Calculated properties

With r2SCAN, we obtain for bcc Cr (at a temperature of 600 K) a median free path (heat carriers) of 110 nm, a median speed (heat carriers) of 3.3 km/s and a median lifetime (heat carriers) of 21 ps.
With r2SCAN, we obtain for NiMn5S8 (F-43m, #216) an electrons per atom (filled shells, Ni 3d) of 8.6, a band centre from the Fermi level (filled shells, Ni 3d) of -2.24 eV, an electrons per atom (filled shells, Mn 3d) of 5.3, a band centre from the Fermi level (filled shells, Mn 3d) of -3.37 eV, an electrons per atom (filled shells, S 3p) of 4.8 and a band centre from the Fermi level (filled shells, S 3p) of -3.77 eV.
Calculations on La2Cu2Sn3 (Cmcm, #63) with r2SCAN yield an interband ε2 (3 eV) of 15 and an interband ε2 (5 eV) of 8.8.
With r2SCAN, we obtain for LaYZr2O7 (Imma, #74) an energy above hull of 32 meV/atom, a cohesive energy of 7.36 eV/atom and a density of 5.73 g/cm³.
With HSE06+SOC, we obtain for holes in the valence band of NaSbF6 (Fm-3m, #225) (remark: The holes are so heavy that they may hop rather than move in bands, which the calculation assumes) a Seebeck coefficient at 900 K (doping 1e+18 per cm³) of 904 μV/K, a Seebeck coefficient at 900 K (doping 1e+19 per cm³) of 705 μV/K, a Seebeck coefficient at 900 K (doping 1e+20 per cm³) of 507 μV/K and a Seebeck coefficient at 900 K (doping 1e+21 per cm³) of 308 μV/K.
Calculations on BaNiP2O7 (P-1, #2) with r2SCAN+U shifted to the HSE06 gap yield an onset of direct absorption at 1 per μm of 5.14 eV, a calculated onset above band gap of 0.01 eV, an onset of direct absorption at 10 per μm of 6.49 eV, a direct absorption at 589 nm of 0.00 per μm and an efficiency of an ideal solar cell 0.5 μm thick by direct absorption of 0.0 %.
With PBEsol, we obtain for CaCu2Se2 (P-3m1, #164) a mean electron effective mass of 0.10 electron masses.
Calculations on CaY2Al9 (R-3m, #166) with r2SCAN yield a plasma frequency of 3.50 eV, a rms Fermi velocity of 5.08 ×10⁵ m/s, a resistivity times mean free path of 21.6 ×10⁻¹⁶ Ω m², a lowest plasma frequency of 3.30 eV, a highest plasma frequency of 3.59 eV and a resistivity times mean free path along best axis of 20.3 ×10⁻¹⁶ Ω m².
With r2SCAN+rVV10, we obtain for a film of rhombohedral Ga2O3(01-12) on 4H SiC(11-20) a work of separation of 3.80 J/m², a shortest distance across of 1.67 Å and an interface dipole of -0.742 eV.
Calculations on YMgAg6 (C2/m, #12) with r2SCAN yield a permittivity at 633 nm (ε1) of -9.6 and a permittivity at 633 nm (ε2) of 14.
With r2SCAN+U, we obtain for Rb2MnVF6 (Fm-3m) a mean spins with what they induce (Mn) of 5 μB and a mean spins with what they induce (V) of 3 μB.
With r2SCAN, we obtain for Sr3Ga3N5 (P-1, #2) (at a temperature of 600 K) a frequency below which heat is carried in 100 nm grains (50%) of 50 cm-1 and a frequency below which heat is carried in 100 nm grains (90%) of 192 cm-1.
With r2SCAN+D3(BJ), we obtain for C30H10F6N2O4S2 (P2_1/c, #14) a volume of 10.9 Å³ per atom. As measured, it has a volume of 11.15 Å³/atom (296 K, diffraction).
With r2SCAN+SOC, we obtain for Cu2CdO4 (I41/amd) (remark: The undoped crystal's own electrons and holes change the coefficient by 10 μV/K or more up to 10¹⁹ per cm³ at 600 K and up to 10²⁰ at 900 K, and the second set's often at heavier doping and lower temperature too. Those values, of which some even have their sign reversed, hang on the gap, and on giving electrons and holes the same relaxation time. r2SCAN usually makes a gap too narrow. HSE06 gives these bands a gap of 2.40 eV) a undoped Seebeck coefficient (a, 600 K) of -508 μV/K, a undoped Seebeck coefficient (a, 900 K) of -374 μV/K, a undoped Seebeck coefficient (c, 600 K) of 825 μV/K and a undoped Seebeck coefficient (c, 900 K) of 614 μV/K.
With r2SCAN+rVV10, we obtain for GaGeAsS (P3m1) (at 300 K) a frequency below which heat is carried (50%) of 64 cm-1 and a frequency below which heat is carried (90%) of 121 cm-1.
With r2SCAN, we obtain for Ru2Rh3Pt3 (Immm, #71) a mean Bader charge (Ru) of 0.30 e, a mean Bader charge (Rh) of 0.10 e and a mean Bader charge (Pt) of -0.30 e.
Calculations on Ti2AsTe2 (R-3m, #166) with r2SCAN+rVV10 yield an electrons per atom (filled shells, Te 5s) of 1.8, a band centre from the Fermi level (filled shells, Te 5s) of -11.19 eV, an electrons per atom (filled shells, Te 5p) of 4.3 and a band centre from the Fermi level (filled shells, Te 5p) of -2.80 eV.
Calculations on CdCrRh2 (P4/mmm, #123) with HSE06 (remark: doubtful: a missing or small moment may come from starting with too little spin, or none) yield a density of states within about 0.2 eV of the Fermi level of 0.570 states/eV per atom, a shear modulus (Hill average) of 93.80 GPa, a Young's modulus (Hill average) of 243.3 GPa, an elastic constant C11 of 377.4 GPa, an elastic constant C12 of 100.7 GPa and an elastic constant C13 of 139.9 GPa.
With r2SCAN, we obtain for YZr2N3 (I4/mmm, #139) a resistivity times mean free path, ρλ (along c) of 14.68 10⁻¹⁶ Ω m².
With r2SCAN and r2SCAN+rVV10, we obtain for C12H22CaO14 (C2, #5) a largest Pockels coefficient of 1.10 pm/V, a largest n3r of 4.48 pm/V and a largest n3r over the permittivity along the field of 1.08 pm/V.
With PET-OMat-S (machine-learned potential), we obtain for MnNi5Pd2 (I4/mmm, #139) (remark: without LO-TO splitting) a highest zone-center phonon frequency of 274 cm⁻¹.
With r2SCAN, we obtain for Li2Cu3SbO8 (R-3) a mean Bader basin volume (Li) of 3.5 Å³, a mean Bader basin volume (Cu) of 8.7 Å³, a mean Bader basin volume (Sb) of 8.8 Å³ and a mean Bader basin volume (O) of 13.8 Å³.
With HSE06, we obtain for a neutral Rh vacancy in LaNiRhSn2 (P4/nmm) (30-atom cell, from the pure elements) (remark: doubtful: it includes the strain energy of another functional's geometry) a formation energy of 1.81 eV.
With MACE-MPA-0 (machine-learned potential), we obtain for Hg4OTe3 (P3m1, #156) a formation energy of -0.13 eV per atom.
Calculations on VOF3 (Pc, #7) with r2SCAN+rVV10 (remark: without LO-TO splitting) yield a highest zone-center phonon frequency of 1012 cm⁻¹.
Calculations on GeBiO2I (I4mm, #107) with MACE-MPA-0 (machine-learned potential) yield a lowest optical phonon at the zone centre (negative if imaginary) of -88.81 cm⁻¹.
With r2SCAN, we obtain for SrMg2AuZn (I4mm, #107) a mean Bader basin volume (Sr) of 20.6 Å³, a mean Bader basin volume (Mg) of 9.3 Å³, a mean Bader basin volume (Au) of 43.1 Å³ and a mean Bader basin volume (Zn) of 36.6 Å³.
Calculations on ordered SrBr1.75Cl0.25 (Pm, #6) with LDA yield a mean electron effective mass of 0.31 electron masses.
Calculations on C14H24Cu2O18 (P-1, #2) with r2SCAN+rVV10 yield a mean Bader basin volume (Cu) of 10.6 Å³, a mean Bader basin volume (H) of 2.4 Å³, a mean Bader basin volume (C) of 8.3 Å³ and a mean Bader basin volume (O) of 16.6 Å³.
Calculations on the Ti5Sn3/Ge(111) interface with r2SCAN with HSE06 band edges (remark: this method failed its lab check) yield an electron barrier of 0.66 eV and a hole barrier of -0.01 eV.
Calculations on RbPSeS2 (Immm, #71) (at a temperature of 300 K) with r2SCAN+rVV10 yield a cubic forces at classical thermal displacements percent of harmonic of 19, a four phonon percent of heat carrying phonons scattering of 29 and a tunnelling percent of conductivity of 17.
Calculations on NbMoWAl (P4/mmm, #123) ((1,1) superlattice) with r2SCAN yield a density of 10.36 g/cm³, a mean distance to the nearest neighbour of 2.755 Å, a lattice constant a of 4.327 Å, a lattice constant c of 6.842 Å, a mean distance from W to its 14 nearest neighbours of 2.941 Å and a mean distance from Mo to its 14 nearest neighbours of 2.937 Å.